Calculated properties

## delta-potassium hexafluoroaluminate, -2% biaxial strain in the (001) plane
HSE06 hybrid DFT results
computed smallest valence-to-conduction band gap at the same k-point: 8.742 eV
total energy per atom referenced to zero strain: 5.434 meV/atom
mean biaxial stress (tension positive): -2.381 GPa

## bismuth scandium oxide BiSc$_3$O$_6$ (space group #148)
HSE06 hybrid DFT results
computed smallest valence-to-conduction band gap at the same k-point: 4.081 eV
median photon energy hν for optical transitions: 8.635 eV

## Pb2Mg5S4Se3 (space group R3m)
GGA-PBEsol results
computed smallest valence-to-conduction band gap at the same k-point: 1.184 eV

## Ga$_4$NAs$_2$Sb (space group #121), at 0.5 GPa
HSE06 hybrid DFT results
computed smallest valence-to-conduction band gap at the same k-point: 1.066 eV

## RbTiPO5 (space group Pna21), at 10 GPa
HSE06 hybrid DFT results
computed smallest valence-to-conduction band gap at the same k-point: 5.022 eV
experiment: RbTiPO5 (Pna21) at ambient pressure: optical gap 3.44 eV (along a, polarized transmission)

## PNO$_2$F$_6$ (space group #12), -2% biaxial strain in the (001) plane
B1WC results
computed smallest valence-to-conduction band gap at the same k-point: 5.476 eV

## BiAgBaS3 (100) surface (space group P21/m), 8.2 Å film
r2SCAN meta-GGA results
computed smallest valence-to-conduction band gap at the same k-point: 0.366 eV

## ZrMo$_2$O$_8$ (zirconium molybdate) (space group #164)
DD-RSH-CAM results
computed smallest valence-to-conduction band gap at the same k-point: 6.287 eV

## Sc$_2$CF$_2$ (space group #166), +1.5% biaxial strain in the (0001) plane
HISS results
computed smallest valence-to-conduction band gap at the same k-point: 2.915 eV

## Ag$_3$SbO$_4$ (space group #218), +1% uniaxial strain along [110]
HSE06 hybrid DFT results
remark: doubtful
computed smallest valence-to-conduction band gap at the same k-point: 0.821 eV

## In2Al3As5 (space group I-4m2), on the lattice of Ga2Al3As5
DD-PBE0+SOC results
computed smallest valence-to-conduction band gap at the same k-point: 1.602 eV

## rubidium lithium zinc sulfide RbLiZnS$_2$ (space group #15), +3% biaxial strain in the (100) plane
r2SCAN meta-GGA results
computed smallest valence-to-conduction band gap at the same k-point: 3.099 eV

## AgBi3S5 (space group C2/m), +1.5% biaxial strain in the (100) plane
GGA-PBEsol results
computed smallest valence-to-conduction band gap at the same k-point: 0.375 eV
experiment: unstrained AgBi3S5 (C2/m): band gap 0.6 eV (polycrystal, 295 K, diffuse reflectance absorption edge)

## ordered Sn$_{0.5}$Ge$_{0.5}$Se$_2$ (space group #82)
DD-r²SCANH results
computed smallest valence-to-conduction band gap at the same k-point: 2.705 eV

## cadmium mercury zinc sulfide Cd$_2$HgZn$_3$S$_6$ (space group #156), -2% biaxial strain in the (10-10) plane
WC results
computed smallest valence-to-conduction band gap at the same k-point: 0.751 eV

## BaTeCl (space group #12)
HSE06 hybrid DFT results
computed smallest valence-to-conduction band gap at the same k-point: 2.523 eV
direction-averaged hole mass m$_h$ (harmonic mean): 1.125 m0